Calculated properties

Sn<sub>2</sub>TeCl<sub>2</sub> (No. 166) by r2SCAN+rVV10 → DOS effective mass of electrons m<sub>de</sub> 0.46 m_e, lightest principal electron mass 0.20 m_e, effective electron mass m<sub>n</sub>* in the direction of largest mass 1.46 m_e, energy of the next band above the CBM at the same k-point, relative to the CBM 0.79 eV, hole density-of-states effective mass 0.81 m_e, minimum eigenvalue of the hole effective-mass tensor 0.78 m_e
ScRh<sub>3</sub>Ir<sub>2</sub> (No. 164) by r2SCAN, from the optical spectrum → Drude plasma energy ħω_p 5.08 eV
Ca<sub>2</sub>PdBe<sub>3</sub> (No. 194) by r2SCAN meta-GGA → magnetization M 0.00 μB/atom
diamond cubic Si, at 4.5 gigapascals by PET-MAD-S 1.6 (machine-learned potential) → average lattice thermal conductivity at 300 K 169.5 W/mK, orientation-averaged phonon thermal conductivity at 300 K for isotopically pure material 179.3 W/mK; vs experiment: Si (diamond cubic, Fd-3m) at ambient pressure: thermal conductivity 150 W/(m K) (300 K)
K<sub>2</sub>CuP (No. 63), gap: own, wavelength: 589, thickness: 500 by r2SCAN+rVV10 → calculated energy of the absorption threshold above the fundamental gap 0.33 eV, calculated Kane energy at the minimum direct band gap 0.24 eV, polarization-dependent absorption edge shift 0.51 eV, α at λ = 589 nm 14.83 per μm, maximum theoretical power conversion efficiency (PCE) of a solar absorber layer 500 nm thick 24.6 %, RI at 589 nm 3.54
DyPdSn (No. 62) by r2SCAN meta-GGA → enthalpy of formation -0.98 eV per atom
Tl<sub>3</sub>Fe<sub>3</sub>V<sub>2</sub>O<sub>11</sub> (No. 1) by r2SCAN meta-GGA → maximum local moment m<sub>max</sub> 3.75 μB, μ<sub>0M</sub> 0.19 T, FM stabilisation energy against the most favourable competing order -300 meV per magnetic atom
CaZn<sub>7</sub>Fe<sub>2</sub>O<sub>10</sub> (No. 8) by r2SCAN meta-GGA → ρ 5.16 g/cm3, signed distance to the hull of all other phases (positive above) 89 meV atom⁻¹, energy of cohesion 4.18 eV per atom, D(E<sub>F</sub>) 0.26 per eV per atom
1T-TiSe2 (P-3m1), sheet, 4 layers by DFT-LDA → cleavage energy 0.33 J/m²
A15 Mo<sub>3</sub>Ge (No. 223) by DFT (PBEsol) → longitudinal sound velocity v<sub>l</sub> (polycrystalline) 6.524 km/s, polycrystalline transverse sound velocity 3.581 km/s, θ<sub>D</sub> from elastic constants 484.8 K; vs experiment: Debye temperature 510 K (polycrystal, calorimetric, low-temperature specific heat)
InGaHfS<sub>5</sub> (No. 164) by r2SCAN+rVV10 → ρ 4.86 g/cm3, signed distance to the hull of all other phases (positive above) 28 meV atom⁻¹, energy of cohesion 4.62 eV per atom
Ti2VC3 (Immm) by r2SCAN meta-GGA → volume per atom 9.7 A^3/atom